Simulation summary

Pb3 Sc5 [P63/mcm, No. 193]
functional: r²SCAN
magnetic moment: 0.1 μB/atom

Na1 Np1 O4 Rb2 [P2/m, No. 10]
functional: r²SCAN
magnetic moment: 0.2 μB/atom

In1 Ir1 Ni1 Zr1 [F-43m, No. 216]
functional: r²SCAN
magnetic moment: 0.0 μB/atom

Ag2 Co1 Sc8 [Cm, No. 8]
functional: r²SCAN
magnetic moment: 0.1 μB/atom

FeAsO4 (ferric arsenate) [Pmn21, No. 31], (100) surface, slab thickness = 5.8 Å
functional: r²SCAN
remark: not the ground state
magnetic moment: 0.8 μB/atom

Eu1 Ge1 Sc1 [I4/mmm, No. 139]
functional: r²SCAN
magnetic moment: 0.0 μB/atom

Ca2 Mn1 O6 Ru1 [C2/m, No. 12]
functional: r2SCAN+U
magnetic moment: 0.1 μB/atom

Cl2 Cu3 H6 Mg1 O6 [P-3m1, No. 164]
functional: BEEF-vdW
magnetic moment: 0.2 μB/atom

Sn1 Ta3 V4 [P4/mmm, No. 123]
functional: r²SCAN
magnetic moment: 0.0 μB/atom

LiGdP4O12 (lithium gadolinium tetraphosphate) [C2/c, No. 15]
functional: r²SCAN
magnetic moment: 0.4 μB/atom

Fe3 S8 Ta2 [Pbam, No. 55]
functional: r²SCAN
magnetic moment: 0.5 μB/atom

VMoO5 (vanadyl molybdate) [P4/nmm, No. 129]
functional: HSE
remark: the magnetic order is undecided
magnetic moment: 0.0 μB/atom

F2 Ni1 Te1 [P2/c, No. 13]
functional: r2SCAN+rVV10
magnetic moment: 0.5 μB/atom

Mn4 Ta3 Ti1 [P4/mmm, No. 123]
functional: r²SCAN
magnetic moment: 0.1 μB/atom

Bi2 Ca1 Li2 [P-3m1, No. 164]
functional: r²SCAN
magnetic moment: 0.0 μB/atom

Ni2F5 [C2/m]
functional: r2SCAN+U
magnetic moment: 0.4 μB/atom

L12 FePt3 [Pm-3m], at 5 GPa
functional: r²SCAN
remark: not the ground state
magnetic moment: 1.2 μB/atom
experiment: Fe0.25Pt0.75 (alloy, Fm-3m) at ambient pressure: saturation moment per atom 0.94 μB (4.2 K, magnetization)

GdI2Cl [C2/m]
functional: r2SCAN+rVV10
magnetic moment: 0.0 μB/atom

Fe8 Mg1 Ta3 [R3m, No. 160]
functional: GGA-PBEsol
magnetic moment: 0.9 μB/atom

Co2 Rh1 Zr3 [P4/mmm, No. 123]
functional: r²SCAN
magnetic moment: 0.4 μB/atom

PON9 [P21/c]
functional: HSE06+D3
magnetic moment: 0.0 μB/atom

Cd1 K4 O12 Pu3 [Im-3m, No. 229]
functional: r²SCAN
magnetic moment: 0.3 μB/atom

Li1 P1 Sr1 [P-6m2, No. 187]
functional: r²SCAN
magnetic moment: 0.0 μB/atom

YZn3GaBi4 [P21/c]
functional: r2SCAN+rVV10
magnetic moment: 0.0 μB/atom